Calculated properties

At the DFT (r2SCAN) level, Sr2AuGa5 (Cmcm) shows a formation energy from the elements of -0.55 eV/atom.
According to DFT (PBEsol), Na2 O4 Rb1 Re1 (I-4, no. 82) (remark: doubtful) has an effective mass of electrons of 3.06 m_0.
According to LAK, Co2O3 (cobalt(III) oxide) (Ia-3, no. 206) (remark: doubtful: it includes the strain energy of another functional's geometry) has a formation energy from the elements of -1.35 eV/atom.
According to DFT (r2SCAN), Al(IO3)3 (aluminum iodate) (P6_3, no. 173) has a B/G of 1.64, a longitudinal sound velocity v_L of 3.82 km s⁻¹, a transverse elastic wave velocity v_t of 2.22 km s⁻¹, a Debye sound velocity v_D of 2.46 km s⁻¹, a θ_Debye of 303 K and a minimum lattice contribution to the thermal conductivity of 0.78 W m⁻¹ K⁻¹.
According to DFT (r2SCAN), Y2RuCu (P4/mmm) has a stiffness matrix element C11 of 169 GPa, a stiffness matrix element C12 of 52.6 GPa, a stiffness matrix element C13 of 59.8 GPa, a stiffness matrix element C33 of 132 GPa, a stiffness matrix element C44 of 38.1 GPa and a stiffness matrix element C66 of 25.7 GPa.
According to r²SCAN+rVV10, KAgCl2 (potassium dichloroargentate) (P2_1/c, no. 14) has a splitting of the top two valence bands of 0.11 eV.
According to HSE06+SOC, positive charge carriers (holes) in cubic perovskite cesium lead fluoride has a Seebeck coefficient at 300 K and a carrier concentration of 1e+18 cm⁻³ of 353 uV/K, a Seebeck coefficient at 300 K and a carrier concentration of 1e+19 cm⁻³ of 168 uV/K and a Seebeck coefficient at 300 K and a carrier concentration of 1e+20 cm⁻³ of 49 uV/K.
At the HSEsol level, As1 Cl1 Hg3 S4 (P6_3mc, no. 186) shows a calculated energy band gap of 2.31 eV. In experiments on As1 Cl1 Hg3 S4 (P63mc), the band gap is 2.41 eV (optical absorption).
At the SevenNet-0 (machine-learned potential) level, Ca3CoO6 (C2/m) shows a softest optical mode frequency at q = 0 (negative if unstable) of -35.26 1/cm.
According to r²SCAN+rVV10 with HSE06 band edges, Fm-3m YN(100) on I-42d AgInS2(110) has a valence band offset of YN with respect to AgInS2 of 0.320 eV and a conduction band offset of YN with respect to AgInS2 of -0.0684 eV.
At the DFT (r2SCAN) level, HgGaSbS (R3m) shows a formation energy from the elements of -0.29 eV/atom.
According to hybrid DFT (HSE06), Ho2CdTe4 (Fd-3m) (remark: 4f levels left out) has a calculated energy band gap of 0.64 eV.
At the hybrid DFT (HSE06) level, O4 Pb1 Rb1 Ta1 (P2_1/m, no. 11) shows a calculated energy band gap of 4.70 eV.
According to r²SCAN+rVV10 with HSE06 band edges, interstitial H in K4ZnAs2 (R-3m) (in the growth that favours it most) (remark: further charges may be stable) has a formation energy (E_F = E_g/2) of 1.13 eV.
According to DFT (PBEsol), C1 Sb1 Zr6 (R-3, no. 148) (lattice parameters set to Ti6CSb values) has an electron-phonon resistivity at 300 K of 76.6 μΩ-cm.
According to r²SCAN+rVV10, Fe1 Nb2 Se6 (C2/m, no. 12) has a nearest-neighbour bond length d(Fe–Se) of 2.37 Å and a nearest-neighbour bond length d(Nb–Se) of 2.61 Å.